VASP (PBEsol with hybrid band edges) run on GaAs, doped with 10^20.7 cm⁻³ Zn, grown at 1000 °C with anion share 0.6 finished: log10 of the holes per cm³ = 20.31, log10 of the compensating charge per cm³ = 20.09, log10 of the solubility per cm³ = 20.44, supersaturation = 0.0615 eV
DFT-r2SCAN run on Li5Ga2 in R-3m, no. 166 finished: formation energy = -0.28 eV/atom
DFT-r2SCAN run on SrSn2Sb2 in P-3m1, no. 164 finished: formation energy = -0.32 eV/atom
DFT-PBE run on LiSbF6 in R-3 finished: calculated least direct gap = 4.89 eV
TPSS run on BeSO4 in I-4, no. 82 finished: calculated band gap = 7.32 eV
DFT-r2SCAN run on CaPbO3 in Pnma, no. 62 finished: density = 7.17 g/cm³, energy above competing phases = 17 meV/atom, cohesive energy = 4.63 eV/atom
the study of a defect (r2SCAN+rVV10, against HSE06's band edges) run on KZnSb in P-6m2, no. 187, H_i finished: defect's formation energy in mid-gap, under the growth that favours it = 0.74 eV
DFT-r2SCAN run on CaMg2Ag2Ge3 in P-4m2, no. 115 finished: volume = 20.7 Å³/atom
DFT-r2SCAN run on Y3Pd9B2 in P4/mmm finished: density = 9.17 g/cm³, energy above competing phases = 88 meV/atom, cohesive energy = 5.14 eV/atom, states at Fermi level = 0.58 per eV per atom
r2SCAN+rVV10 run on CaNbO2N in Cc, no. 9 finished: density = 4.73 g/cm³, cohesive energy = 6.47 eV/atom
DFT-r2SCAN run on K6Au3S2 in Immm, no. 71 finished: net magnetic moment = 0.00 μB/atom
r2SCAN+rVV10 run on IrTeI in P21/m finished: calculated band gap = 0.84 eV
DD-r2SCANH with spin-orbit coupling run on cristobalite-like GeSe2 in I-42d finished: excess of the least direct gap over the band gap by DD-r2SCANH = 0.36 eV
PBE+D3(BJ) run on rhombohedral perovskite LaAlO3, biaxially strained by +0.5% in the (0001) plane finished: energy relative to the unstrained cell = 0.732 meV/atom, mean in-plane stress, positive in tension = 2.096 GPa
revPBE run on C in Fd-3m, no. 227 finished: calculated smallest direct gap = 5.639 eV; vs experiment: smallest direct gap = 7.3 eV (ultraviolet reflectance with Kramers-Kronig analysis)
DFT-PBEsol run on B2 CuPd (remark: doubtful) finished: density of states within about 0.2 eV of the Fermi level = 0.705 states/eV per atom